Calculated properties

Experiment gives NiO(OH) (phase not stated) an optical gap of 1.75 eV (approximate, n-type, charged electrode material, optical absorption). Within r2SCAN, β-nickel oxyhydroxide is found to have a calculated band-gap energy of 0.15 eV. Within an optimally tuned hybrid with spin-orbit coupling, lutetium oxychloride in P4/nmm is found to have a calculated band-gap energy of 7.88 eV. Within r2SCAN+D4, Br1 P1 Th1 in Pmmn is found to have a calculated band-gap energy of 1.45 eV. Al1 F5 Li2 in Immm was studied in r2SCAN, where its calculated band-gap energy equals 8.45 eV. Cs2 Cu1 Nb1 Se4 in Fddd was studied in HSE06, where its calculated band-gap energy equals 2.17 eV. Experimentally, unstrained NaBr (Fm-3m) has a band gap of 7.1 eV. Within HSE06@PBE, rock-salt sodium bromide (uniaxial [001] strain of +1%) is found to have a calculated band-gap energy of 5.28 eV. Experiment gives ScPO4 (I41/amd) a band gap of 7.2 eV. ScPO4 in F-43m was studied in DD-r2SCANH, where its calculated band-gap energy equals 9.56 eV. Within r2SCAN, Mg3 Na2 Pb2 in Ibam is found to have a calculated band-gap energy of 0.00 eV. Pt2NiCuAl12 in P3m1 (at 20 GPa) was studied in rSCAN, where its calculated band-gap energy equals 0.00 eV. Within r2SCAN, Al5 Pd1 Y3 in P-62m is found to have a calculated band-gap energy of 0.00 eV. Pb2(SO3)(SO4) in Pm was studied in G0W0 with spin-orbit coupling, where its calculated band-gap energy equals 5.38 eV. In experiments on ZnSe (F-43m), the band gap is 2.58 eV (298 K). zinc-blende ZnSe in F-43m was studied in r2SCANh, where its calculated band-gap energy equals 2.55 eV.